Simulation summary

We ran DFT-r2SCAN on monoclinic LiScGe$_{2}$O$_{6}$ (P2$_{1}$/c, #14) and found that its ΔE$_{f}$ is -2.44 eV per atom. We ran HISS on monoclinic GdY$_{3}$Lu$_{4}$O$_{12}$ (Pm, #6) and found that its magnetic moment is 0.35 μB per atom. We ran DFT-r2SCAN on orthorhombic Sr$_{2}$InGaS$_{5}$ (Cmc2$_{1}$, #36) and found that its stiffness matrix element C$_{44}$ is 25.3 GPa, its stiffness matrix element C$_{55}$ is 36.0 GPa and its stiffness matrix element C$_{66}$ is 31.5 GPa. When orthorhombic HfZnAl$_{4}$ (Cmmm, #65) is calculated with DFT-r2SCAN, the magnitude of C$_{Q}$(Zn) is 16.9 MHz and the highest pure quadrupole resonance frequency of zinc is 5.04 MHz. When monoclinic AuBi$_{3}$O$_{6}$ (P2/m, #10) is calculated with SevenNet-l3i5+D3(BJ) (machine-learned potential), the bulk elastic modulus is 78 GPa. When orthorhombic Sr$_{2}$In$_{3}$Bi$_{3}$ (Pmmm, #47) is calculated with r2SCAN+rVV10, the density of states at the Fermi energy is 0.37 per eV per atom. We ran r2SCAN with HSE06 band edges on the point defect La$_{Ca}$ in orthorhombic LiCa$_{7}$Ge$_{3}$H$_{3}$ (Pnma, #62) (defect on 8d at 0.09, 0.11, 0.94, under the growth conditions where it forms most easily) and found that its defect formation energy E^f for a mid-gap Fermi level is 0.16 eV. We ran DFT-HSE06 on the Sr$_{Hf}$–Mg$_{Hf}$ center in monoclinic hafnium oxide (P2$_{1}$/c, #14) (remark: Mg_Hf–Sr_Hf(-4) may not be converged) and found that its binding energy E$_{b}$ (energy released on pairing) for (Mg$_{Hf}$-Sr$_{Hf}$)$^{-4}$ from Mg$_{Hf}^{-2}$ + Sr$_{Hf}^{-2}$ is -0.62 eV. We ran DFT (LDA) on orthorhombic Y$_{2}$MnFe$_{3}$Al$_{4}$C$_{2}$ (Fmmm, #69) (remark: doubtful: it includes the strain energy of another functional's geometry) and found that its ΔE$_{f}$ is -0.43 eV per atom. We ran r2SCAN+rVV10 on monoclinic BaSiP$_{2}$ (C2/c, #15) (absolute temperature 300 K) and found that its median mean free path of heat-carrying phonons is 8.0 nm, its median group velocity of heat-carrying phonons is 2.2 km/s and its τ$_{median}$ of heat-conducting phonons is 5.2 ps. When C6H5AgN2O2S (P2_12_12_1) is calculated with r2SCAN+rVV10, the ⟨q$_{Bader}$⟩(Ag) is 0.67 e, the ⟨q$_{Bader}$⟩(C) is 0.62 e, the ⟨q$_{Bader}$⟩(O) is -1.25 e, the ⟨q$_{Bader}$⟩(N) is -1.28 e, the ⟨q$_{Bader}$⟩(H) is 0.10 e and the ⟨q$_{Bader}$⟩(S) is 0.17 e. We ran TASK on Na2LiSbS4 (I-4) and found that its hole effective mass (harmonic mean over directions) is 1.423 m0. We ran DFT-HSE06 on orthorhombic Y$_{3}$AlO$_{6}$ (Cmc2$_{1}$, #36) and found that its static ε$_{r}$ is 13.3. When tetragonal Pd$_{2}$RhSn (P4/mmm, #123) is calculated with DFT-r2SCAN, the DOS at the Fermi level (SOC included) is 0.99 per eV per atom. We ran r2SCAN+rVV10 on amorphous Hf44Ta29Al22Sc5 oxide (remark: a learned potential made the glass) and found that its ion-clamped dielectric constant is 4.17 and its static permittivity ε$_{s}$ is 17.9. When the point defect V$_{O}$ in rhombohedral Al$_{3}$O$_{3}$N (R-3m, #166) is calculated with DD-RSH-CAM, the (+2/+1) level relative to the valence band maximum is 3.19 eV, the (+2/+1) level's depth below the conduction band minimum is 4.13 eV, the (+1/0) level relative to the valence band maximum is 3.47 eV, the donor ionization energy (+1/0) is 3.84 eV, the acceptor ionization energy (0/−1) is 6.64 eV and the (0/−1) level's depth below the conduction band minimum is 0.67 eV. When monoclinic Cm$_{3}$Re$_{2}$O$_{10}$ (C2/m, #12) is calculated with DFT-r2SCAN, the computed energy band gap is 0.41 eV. When B2FLi6O6Rb (Pnma) is calculated with DFT-r2SCAN, the rms displacement of B along the a axis at 298 K is 0.077 Å, the rms displacement of B along the b axis at 298 K is 0.093 Å, the rms vibrational amplitude of boron in the c direction at 298 K is 0.081 Å, the rms displacement of O along the a axis at 298 K is 0.089 Å, the rms displacement of O along the b axis at 298 K is 0.122 Å and the rms vibrational amplitude of oxygen in the c direction at 298 K is 0.089 Å. We ran DFT-r2SCAN on orthorhombic Y$_{2}$Cu$_{2}$Si$_{3}$ (Cmcm, #63) and found that its electric field gradient V$_{zz}$ at Cu is -1.82 ×10²¹ V/m², its asymmetry parameter of the electric field gradient at Cu is 0.38, its magnitude of C$_{Q}$(Cu) is 9.71 MHz and its highest pure quadrupole resonance frequency of copper is 4.97 MHz. Measurements on unstrained Mn2B (I4/mcm) find a volume of 9.29 Å³/atom (diffraction). When tetragonal dimanganese boride (I4/mcm, #140) ((100) biaxial strain, ε = +2%) is calculated with AM05, the V/N is 8.7 Å3/atom. We ran DFT-r2SCAN on hexagonal Y$_{2}$ScBi$_{2}$Te (10-12) (P6$_{3}$/mmc, #194) and found that its γ$_{surf}$ is 0.79 J/m². We ran DFT-r2SCAN on rhombohedral K$_{6}$OI$_{4}$ (R-3c, #167) and found that its ion-clamped dielectric constant (r²SCAN) is 2.75. We ran MS-B86bl on monoclinic In$_{2}$Sn (110) (C2/m, #12) (8.4-Å-thick slab) and found that its average DOS within approximately ±0.2 eV of the Fermi level is 0.422 states/eV per atom. We ran DFT-r2SCAN on HfRh4Ga3 (P4/mmm) and found that its closest Rh–Ga contact distance is 2.60 Å and its closest Hf–Rh contact distance is 2.72 Å. When tetragonal BaMg$_{2}$OsH$_{8}$ (001) (P4$_{2}$/mmc, #131) (a half-occupied layer of BaH$_{2}$ termination above H, from the bulk band edges) is calculated with DFT-HSE06, the surface electron affinity is 1.36 eV. When rhombohedral MgPb$_{3}$SnSe$_{5}$ (R3m, #160) is calculated with MACE-MPA-0 (machine-learned potential), the G$_{VRH}$ is 21.12 GPa, the Hill Young's modulus E$_{H}$ is 55.13 GPa, the elastic stiffness c11 is 69.80 GPa, the elastic stiffness c12 is 31.31 GPa, the elastic stiffness c13 is 37.78 GPa and the elastic stiffness c33 is 71.68 GPa. When 2H-silver gallium oxide (absolute temperature 300 K) is calculated with DFT-r2SCAN, the κ$_{L}$ along a in a single 100 nm grain is 15 W/m·K, the b-axis lattice thermal conductivity of a single 100 nm grain is 15 W/m·K and the lattice thermal conductivity along the c axis within a single 100 nm grain is 15 W/m·K. When orthorhombic bismuth vanadate (010) (sites: 1) is calculated with the study of adsorption in the RPA (on RPBE's orbitals and r2SCAN's structures), the ΔE$_{ads}$ of CO at the RPA level is -0.19 eV. We ran r2SCAN+rVV10 shifted to the HSE06 gap on C15H9NO4 (P-1) and found that its computed onset–gap separation (E$_{onset}$ − E$_{gap}$) is 0.04 eV, its absorption threshold for vertical transitions at α = 10 μm⁻¹ is 2.42 eV, its α at 589 nm (direct transitions only) is 0.00 per μm and its limiting efficiency of a 0.5-micrometre-thick solar cell based on the direct absorption spectrum is 14.8 %. When hexagonal Sc$_{3}$NiIn (P6$_{3}$/mmc, #194) is calculated with DFT-r2SCAN, the closest Ni–Ni contact distance is 2.48 Å, the closest Sc–Ni contact distance is 2.53 Å and the closest Sc–In contact distance is 3.10 Å. When the Sc$_{Mg}$–Sc$_{Mg}$ center in rock salt magnesium oxide is calculated with DFT-HSE06, the (+2/+1) level relative to the valence band maximum is 5.12 eV, the (+2/+1) level's depth below the conduction band minimum is 1.42 eV, the (+1/0) level relative to the valence band maximum is 6.06 eV and the donor ionization energy (+1/0) is 0.49 eV. When monoclinic molybdenum oxytribromide (P2$_{1}$/c, #14) is calculated with r2SCAN+U+rVV10, the computed Kane parameter E$_{p}$ for the transition across the lowest direct bandgap is 0.00 eV and the computed absorption onset relative to the band gap is 0.44 eV.